{"compound": "zinc-blende CdSe", "space_group": "F-43m", "system": "-1% biaxial strain in the (110) plane", "method": "DFT (LDA)", "wavenumber of the lowest-lying optical phonon at the Brillouin zone centre (negative if imaginary) [1/cm]": 179.2}
{"compound": "tetragonal ordered ScSe0.8S0.2", "space_group": "I4/m", "method": "DFT-r2SCAN", "16 component of the elastic stiffness tensor in Voigt notation [GPa]": 15.1}
{"compound": "orthorhombic Sr2InN", "space_group": "Cmcm", "method": "r2SCAN+rVV10", "plasma energy ħω_p [eV]": 2.51, "√⟨v_F²⟩ [×10⁵ m/s]": 3.99, "ρ_0λ product [×10⁻¹⁶ Ω m²]": 34.4, "plasma frequency along the direction where it is lowest [eV]": 0.81, "maximum plasma energy ħω_p [eV]": 3.58, "ρ × λ (best axis) [×10⁻¹⁶ Ω m²]": 18.3}
{"compound": "orthorhombic LiEuAs", "space_group": "Pnma", "method": "DFT-r2SCAN", "DOS at the Fermi level [per eV per atom]": 0.13}
{"compound": "tetragonal MnFe8Pt3Pd4", "space_group": "P4mm", "method": "DFT-r2SCAN", "E_f [eV per atom]": -0.18}
{"compound": "Ca2SeS", "space_group": "P4/mmm", "method": "DFT-r2SCAN", "ab-plane effective electron mass [m_0]": 0.41, "electron mass parallel to the c-axis [m_0]": 0.45}
{"compound": "orthorhombic La2Ir5Cu5", "space_group": "Pmmm", "method": "DFT-r2SCAN", "interband ε_2 at 3 eV": 13, "interband ε_2 at 5 eV": 7.4}
{"compound": "tetragonal K2CaThF8", "space_group": "I-4m2", "method": "DFT-r2SCAN", "E_hull [meV atom⁻¹]": 35, "atomisation energy per atom [eV per atom]": 5.34, "density ρ [g/cm3]": 4.34, "formation enthalpy with spin-orbit coupling [eV per atom]": -3.947}
{"compound": "monoclinic Hf2SnSSe5", "space_group": "Cm", "system": "+3% uniaxial strain along [010], other dimensions held", "method": "PET-OMat-S+D3(BJ) (machine-learned potential)", "remark": "without LO-TO splitting", "top zone-centre optical mode [1/cm]": 284}
{"compound": "orthorhombic HgBeTe2", "space_group": "Pmc21", "method": "r2SCAN+rVV10", "incompressibility [GPa]": 51}
{"compound": "orthorhombic silver thiocyanate", "method": "DFT-r2SCAN", "average electron effective mass [m_0]": 0.78}
{"compound": "orthorhombic YPtZn", "space_group": "Cmcm", "method": "DFT-r2SCAN", "remark": "metallic, and in good metals electrons carry most of the heat", "Pugh's ratio B/G": 2.49, "longitudinal sound velocity [km s⁻¹]": 4.19, "shear sound velocity [km s⁻¹]": 2.14, "average sound velocity [km s⁻¹]": 2.40, "T_D [K]": 266, "minimal lattice thermal conductivity (k_min) [W m-1 K-1]": 0.65}
{"compound": "marcasite-type FeSe2", "space_group": "Pnnm", "method": "B3LYP", "incompressibility [GPa]": 90, "experimental value": "bulk modulus = 121.6 GPa (marcasite-type orthorhombic, single crystal, 300 K, single-crystal X-ray microdiffraction in diamond anvil cell)"}
{"compound": "monoclinic Sr4La4BeAl5HfReO24", "space_group": "Cm", "method": "DFT-r2SCAN", "calculated bandgap [eV]": 1.17}
{"compound": "monoclinic Ba2YIn2Bi4", "space_group": "C2/m", "method": "r2SCAN+rVV10", "indium electric field gradient (V_zz) [×10²¹ V/m²]": 7.27, "EFG asymmetry (In)": 0.93, "magnitude of C_Q(In) [MHz]": 136, "highest ν_NQR(In) [MHz]": 20.9}
{"compound": "C8H6ClNO2", "space_group": "P212121", "method": "r2SCAN+rVV10", "average Bader charge of C [e]": 0.38, "average Bader charge of H [e]": 0.16, "average Bader charge of O [e]": -1.20, "average Bader charge of N [e]": -1.38, "average Bader charge of Cl [e]": -0.25}